compound & method & cell volume V \\
\hline
Pu2O2S (La2O3 type, P-3m1, 5 atoms per cell) & experiment & 89.96 Å³, or 17.99 Å³ per atom \\
DySiIr (Pnma, 12 atoms per cell, diffraction) & experiment & 212.6 Å³, or 17.72 Å³ per atom \\